First-principles data

LuRu in No. 221 by DFT-r2SCAN → volume 18.3 Å³/atom; vs expt.: volume 18.45 Å³/atom (diffraction)
WC-type TaAs by DFT-r2SCAN → phonon-limited resistivity at 300 K along the best direction in r2SCAN 13.53 μΩ cm, ratio of the highest to the lowest resistivity by direction in r2SCAN 2.68, phonon-limited resistivity at 77 K by Ziman's formula in r2SCAN 3.30 μΩ cm, rise of the phonon-limited resistivity with temperature at 300 K in r2SCAN 0.371 % per K, Drude lifetime of the electrons at 300 K in r2SCAN 57.6 fs, plasma energy in r2SCAN 1.91 eV